{"compound": "zinc-blende GeSi", "method": "DFT (PBE)", "mode-averaged Grüneisen parameter at T = 300 K": 0.679, "Cp at 300 K [J/(mol K)]": 43.52, "entropy S at T = 298.15 K [J/(mol K)]": 51.74}
{"compound": "Si₅Sn₃", "space_group": "P4̄3m", "method": "DFT (PBEsol)", "mode-averaged Grüneisen parameter at T = 300 K": 0.561, "Cp at 300 K [J/(mol K)]": 175.44, "entropy S at T = 298.15 K [J/(mol K)]": 227.52}
{"compound": "CdHgTe₂", "space_group": "P4̄m2", "method": "DFT (PBEsol)", "mode-averaged Grüneisen parameter at T = 300 K": 0.589, "Cp at 300 K [J/(mol K)]": 98.00, "entropy S at T = 298.15 K [J/(mol K)]": 201.20}
{"compound": "Cu₂ScY", "space_group": "Fm3̄m", "method": "DFT (PBEsol)", "mode-averaged Grüneisen parameter at T = 300 K": 1.581, "Cp at 300 K [J/(mol K)]": 100.32, "entropy S at T = 298.15 K [J/(mol K)]": 163.80}
{"compound": "zinc-blende CdSe", "space_group": "F-43m", "method": "DFT (PBEsol)", "mode-averaged Grüneisen parameter at T = 300 K": 0.401, "Cp at 300 K [J/(mol K)]": 48.18, "entropy S at T = 298.15 K [J/(mol K)]": 86.26, "measured": "CdSe (P63mc): heat capacity = 49.4 J/(mol K) (298 K, experimental value quoted from handbooks); CdSe (α, P63mc): standard entropy = 86.3 J/(mol K) (298.15 K, emf)"}